Calculated properties

BaO$_{5}$Si$_{2}$ in C2/c by r²SCAN => average self-force constant of Ba 84 N/m, average self-force constant of Si 773 N/m, average self-force constant of O 345 N/m
NiPdGe in P4/nmm by r²SCAN => shear modulus G 58 GPa, elastic modulus 157 GPa
4H-SiC in P63mc by PET-OMAD-S (machine-learned potential) => κ$_{l}$,avg (300 K) 406.6 W/mK, κ$_{L}$ perpendicular to c at 300 K 438.7 W/mK, c-axis lattice thermal conductivity at 300 K 342.3 W/mK, isotopically pure lattice thermal conductivity κ$_{pure}$ at 300 K, averaged over x, y and z 458.0 W/mK; vs expt.: thermal conductivity = 5 W/(cm K), or 500 W/(m K) (4H), thermal conductivity = 471 W/(m K) (4H, single crystal, in the basal plane, 300 K, semi-insulating), thermal conductivity = 324 W/(m K) (4H, single crystal, along c, 300 K, semi-insulating)
O$_{3}$W in Pbcm by r²SCAN => E$_{hull}$ 7 meV atom⁻¹, cohesive energy of the solid 6.43 eV/atom, density ρ 6.89 g/cm3, E$_{form}$ (SOC) -2.291 eV/atom; vs expt.: O3W (P21/c): cohesive energy = 2439.8 kJ/mol (standard enthalpy of atomisation at 298 K), density = 7.16 g/cm³ (crystalline, approximate), formation enthalpy = -2.184 eV/atom